DFT results

| Compound | Space group | System | lab value | Functional | Remark | Result |
|---|---|---|---|---|---|---|
| In2GaAsSb2 | I-4m2 | - | - | HSE06 | - | softest optical mode frequency at q = 0 (negative if unstable) 49.83 cm^-1 |
| amorphous SiO2/HfO2 with an oxide layer of 50% Be and 50% Zr | - | - | - | r2SCAN | a learned potential made the glass | thickness increment Δt 1.89 Å; E_form per cation w.r.t. crystalline oxide 0.390 eV |
| AlCl3 | I4_132 | - | AlCl3 (C2/m): formation enthalpy = -704.2 kJ/mol (298.15 K) | r2SCAN | - | heat of formation -1.76 eV/atom |
| CsNiP | P-1 | - | - | HSE06 | - | calculated energy gap 0.00 eV |
| Tl3Zn2Cl2F5 | I4/mmm | - | - | r²SCAN+rVV10 | - | energy above hull (E_hull) 37 meV atom⁻¹; atomization energy per atom 3.47 eV/atom; mass density 7.14 g/cc; ΔHf (incl. SOC) -1.967 eV/atom |
| KNbO3 | P4mm | +3.6% shear strain between [110] and [001] | - | HSE06 | doubtful | directional harmonic mean hole mass ⟨1/mh*⟩⁻¹ 1.423 m_e |
| Fm-3m TiC(100) on P6/mmm ZrB2(10-11) | - | - | - | r²SCAN+rVV10 | - | interface separation energy 2.89 J/m²; shortest film–substrate distance 1.63 Å; contact potential difference V_CPD 0.40 eV |
| Sr2CoUO6 | P21/c | - | - | r²SCAN+U | - | mass density 6.82 g/cc; energy above the lowest-energy combination of other phases 12 meV atom⁻¹ |
| Ag3PSe4 | Pmn2_1 | substitutional As on the Se site (As_Se), site 4b at 0.23 0.64 0.5 | - | r²SCAN with HSE06 band edges | further charges may be stable | acceptor ionization energy (0/-) 0.82 eV; (0/-) level's depth below the conduction band minimum 0.59 eV |
| Ba2Cu2HfS5 | C2/m | at 300 K | - | r2SCAN | - | frequency at 50% cumulative lattice thermal conductivity for 100 nm grains 58 cm^-1; frequency at 90% cumulative lattice thermal conductivity for 100 nm grains 111 cm^-1 |
| Ba2SrTi2O7 | Cmmm | - | - | r2SCAN | - | heat of formation -3.39 eV/atom |
| ordered Ba0.5Sr0.25Ca0.25Se | P2/m | p-type carriers | - | r²SCAN + SOC | - | S (900 K, doping 1e+18 cm⁻³) 678 μV K⁻¹; S (900 K, doping 1e+19 cm⁻³) 480 μV K⁻¹; S (900 K, doping 1e+20 cm⁻³) 287 μV K⁻¹; S (900 K, doping 1e+21 cm⁻³) 128 μV K⁻¹ |
| Nb2RhAl3 | P6_3/mmc | - | - | r2SCAN | - | heat of formation -0.68 eV/atom |
| AlAs | - | ion: Al, by: vacancy, directions: 1 | - | r²SCAN (on a learned potential's structures, which DFT didn't relax again where its forces were small, with any size correction from that potential's own relaxations) | - | migration energy for vacancy-mediated Al diffusion along the most favorable pathway 1.81 eV |
| amorphous SiO2–Y2O3–K2O–CaO (65.8 mol% SiO2, 18.4 mol% Y2O3, 8.2 mol% K2O, 7.6 mol% CaO) | - | - | - | r²SCAN+rVV10 | a learned potential made the glass; this method failed its lab check; its conductivities tend to be low | thermal conductivity (Allen-Feldman, 300 K) 0.662 W/(m K); thermal diffusivity (300 K) 0.336 mm²/s |
| Zr5Ge3 | I4/mcm | - | - | r2SCAN | - | heat of formation -0.81 eV/atom |
| LaPdPt4 | P-6m2 | - | - | r2SCAN | - | resistivity × MFP, worst axis 16.3 ×10⁻¹⁶ Ω m² |
| Cs2CdO2 | I4/mmm | - | - | PBEsol+D3 | - | softest optical mode frequency at q = 0 (negative if unstable) 47.55 cm^-1 |
| CuZn | Pnma | - | - | r2SCAN | - | interband imaginary permittivity ε″ at 3 eV 9.7; interband imaginary permittivity ε″ at 5 eV 5.3 |
| InGaAs2 (100) [P-4m2] [zincblende (110)]/arsenic telluride (201) [C2/m] junction | - | - | - | r²SCAN+rVV10 with HSE06 band edges | - | valence band step from As2Te3 to InGaAs2 0.33 eV; conduction band step from As2Te3 to InGaAs2 0.22 eV |
| InCrBr3 | P2_1/c | - | - | HSE06 | - | highest Cr on-site moment magnitude within atom-centered spheres 3.55 μB |
| Mn4AuGaN2 | P-6m2 | - | - | r2SCAN | - | Mn–N nearest-neighbor distance 2.06 Å; Mn–Ga nearest-neighbor distance 2.72 Å; Mn–Au nearest-neighbor distance 2.80 Å |
| ZnMn2SnO6 | R3 | - | - | r²SCAN+U | - | rigidity modulus 64.1 GPa; E-modulus 171 GPa; ν 0.34; mass density 5.96 g/cc; bulk modulus under hydrostatic loading 170 GPa; universal anisotropy index (5G_V/GR + KV/KR − 6) 0.62 |
| Hg2Ge2AsP3 | C2 | at 300 K | - | r2SCAN | - | κph 1.9 W/(m K); isotope-pure lattice thermal conductivity (LTC) 2.0 W/(m K); phonon thermal conductivity for a grain size of 100 nm 1.1 W/(m K); lattice thermal diffusivity (D_lat) 1.2 mm²/s; isochoric heat capacity per unit volume 1.63 MJ/(m³ K); heat-capacity-weighted relative anharmonic linewidth (% of phonon frequency) 1.5 |
| Mn2Mo3O8 | P63mc | - | - | r2SCAN | - | net magnetization 0.00 μB per atom |
| CdZn2Se3 | I-4m2 | neutral Zn interstitial (Zn_i), 30-atom cell, from the pure elements | - | PET-MAD-S 1.6 (machine-learned potential) | - | energy of formation 2.41 eV |
| Li8N2Se | I4_1md | p-type carriers | - | r²SCAN + SOC | The holes are so heavy that they may hop rather than move in bands, which the calculation assumes | S (300 K, doping 1e+18 cm⁻³) 813 μV K⁻¹; S (300 K, doping 1e+19 cm⁻³) 615 μV K⁻¹; S (300 K, doping 1e+20 cm⁻³) 416 μV K⁻¹; S (300 K, doping 1e+21 cm⁻³) 219 μV K⁻¹ |
| MnP2O6 | C2/c | - | - | r²SCAN+U | - | average QTAIM charge of Mn 1.65 e; average QTAIM charge of P 3.88 e; average QTAIM charge of O -1.57 e |
| HfGeO4 | Pmmm | - | HfGeO4 (I41/a): bulk modulus = 242 GPa (high-pressure angle-dispersive powder X-ray diffraction) | PET-OMAD-S (machine-learned potential) | - | bulk elastic modulus 210 GPa |
| Mg3Pd2Sn | P4/mmm | - | - | r2SCAN | - | Mg–Pd nearest-neighbor distance 2.72 Å; first-neighbor distance r(Sn–Sn) 3.11 Å |
| fluoborite (Mg3(BO3)F3) | - | substitutional Cl on the O site (Cl_O), in the growth that favours it most | - | r²SCAN with HSE06 band edges | - | energy of formation for net charge +1 with the electron chemical potential at the VBM -1.27 eV; energy of formation for net charge 0 with the electron chemical potential at the VBM 4.38 eV; energy of formation for net charge -1 with the electron chemical potential at the VBM 9.63 eV |
| A-site-ordered perovskite SrCu3Fe4O12 | - | (1 0 0) surface, SrCu3O4 termination above 4 O | - | r2SCAN | - | workfunction 3.73 eV |